[r²SCAN with HSE06 band edges] Mg6CdZnO8 (space group P4/mmm), Li on Mg's site, site 1a at 0 0 0, in the growth that favours it most: formation energy with Fermi level at valence band top (charge 0) = 0.28 eV, formation energy with Fermi level at valence band top (charge -1) = 0.32 eV
[PBEsol] Al3 B1 N3 P1 (space group Amm2, #38) (remark: without LO-TO splitting): highest zone-center phonon frequency = 806 cm⁻¹
[r²SCAN] N9 P1 Ra1 Si5 (space group Cc, #9): net magnetic moment = 0.00 μB per atom
[HSE06] sapphire (Al2O3), H_{i}–V_{Al} complex (remark: v_Al can rearrange into a lower defect): binding energy (positive if they attract) (v_Al(-1) + H_i(+1) → v_Al–H_i(0)) = 2.30 eV, binding energy (positive if they attract) (v_Al(-2) + H_i(+1) → v_Al–H_i(-1)) = 2.59 eV, binding energy (positive if they attract) (v_Al(-3) + H_i(+1) → v_Al–H_i(-2)) = 2.72 eV
[r²SCAN+rVV10] LaS(100) (Fm-3m)/PaAs(100) (Fm-3m) interface: work of separation = 2.06 J/m², shortest distance across = 2.86 Å, contact potential = -1.22 eV
[r²SCAN] Pd2Si (space group P-62m), dilute As solute (remark: it replaces Si): heat of solution at saturation = -0.09 eV, change of volume = 4.1 Å³ per solute atom
[r²SCAN] Zr-In-Al compound Zr2InAl2 (space group P4/mbm, #127): colour CIELAB (L*) = 76, colour CIELAB (a*) = 0.00, colour CIELAB (b*) = -1, colour CIELAB (C*) = 1
[r²SCAN shifted to the HSE06 gap] Ba3Sr3PuO8 (space group R-3m): onset of direct absorption at 1 per μm = 3.32 eV, computed onset above band gap = 0.17 eV, onset of direct absorption at 10 per μm = 5.96 eV, direct absorption at 589 nm = 0.00 per μm, efficiency of an ideal solar cell 0.5 μm thick by direct absorption = 1.6 %
[r²SCAN] tohdite (Al5O7(OH)): distance to the next valence band = 0.00 eV
[r²SCAN] Mg-Ag-Al compound MgAg4Al2 (space group I4/mmm, #139): plasma frequency = 6.50 eV, rms Fermi velocity = 11.2 ×10⁵ m/s, resistivity times mean free path = 13.6 ×10⁻¹⁶ Ω m², lowest plasma frequency = 6.16 eV, highest plasma frequency = 7.15 eV, resistivity times mean free path along best axis = 11.1 ×10⁻¹⁶ Ω m²
[r²SCAN] V-Cr-Ru compound V4CrRu3 (space group Pmmm, #47): net magnetic moment = 0.19 μB per atom
[GLLB-SC] C16H4F6P2Se2 (space group P-1): mean electron effective mass = 4.79 electron masses
[TASK] CdZn3O4 (cadmium zinc oxide) (space group R3m, #160): mean electron effective mass = 0.22 electron masses
[r²SCAN+rVV10] C2H6K3O8P (space group P-1, #2): bulk over shear modulus = 2.37, longitudinal sound speed = 4.73 km/s, transverse sound speed = 2.46 km/s, mean sound speed = 2.75 km/s, Debye temperature = 359 K, minimum lattice thermal conductivity = 1.0 W/(m K)
[r²SCAN+rVV10] glassy silicon (2.262 g/cm3) (remark: a learned potential made the glass; this method failed its lab check; its conductivities tend to be low): Allen-Feldman thermal conductivity at 300 K = 0.872 W/(m K), thermal diffusivity at 300 K = 0.533 mm²/s
[r²SCAN+rVV10] C38H20N4O2 (space group P-1): mean Bader basin volume (C) = 9.7 Å³, mean Bader basin volume (H) = 6.5 Å³, mean Bader basin volume (O) = 13.3 Å³, mean Bader basin volume (N) = 22.5 Å³
[r²SCAN] ZB GaAs, V_{As}–In_{Ga} complex: metastable transition level above valence band (+1/0) = 0.55 eV, metastable transition level above valence band (0/-1) = 0.67 eV
[PET-OMAD-S (machine-learned potential)] As2 Be3 P1 Rb1 Zn1 (space group Pmm2, #25): volume = 17.9 Å³ per atom
[r²SCAN+rVV10] Li2MgB2 (lithium magnesium boride) (space group R-3m, #166): formation energy = -0.13 eV per atom
[r²SCAN] La-Fe-Al compound La2Fe3Al9 (space group C2/c, #15): volume = 17.5 Å³ per atom
[vdW-DF2] Zr-Ti-Ir-Cu compound ZrTiIr4Cu2 (space group P4/mmm, #123), P = 2 GPa: density of states within about 0.4 eV of the Fermi level = 0.734 states/eV per atom
[r²SCAN+rVV10] glassy Si0.924C0.076:H (34 at.% H, 2.059 g/cm3) (remark: a learned potential made the glass; the alloy has partly unmixed): harmonic heat capacity (500 K) = 1.05 J/(g K), harmonic heat capacity (600 K) = 1.10 J/(g K)
[PBEsol] γ′-TiCo3, (110) in-plane biaxial strain of +1.5%: density of states within about 0.2 eV of the Fermi level = 1.222 states/eV per atom, mean Fermi velocity = 2.308 10⁵ m/s, spin polarisation near the Fermi level = -60.84 %, largest spin moment on one atom = 1.086 μB, energy relative to the unstrained cell = 4.670 meV/atom, mean in-plane stress, positive in tension = 5.561 GPa
[HSE06] MoTe2 (molybdenum telluride) (space group P63mc, #186): computed least direct gap = 1.43 eV, computed band gap with spin-orbit coupling = 1.21 eV, computed least direct gap with spin-orbit coupling = 1.21 eV [observed: MoTe2 (P63/mmc): band gap = 1.04 eV (unstrained, layered flake in photodetector); MoTe2 (P63/mmc): smallest direct gap = 1.03 eV (room-temperature photoluminescence)]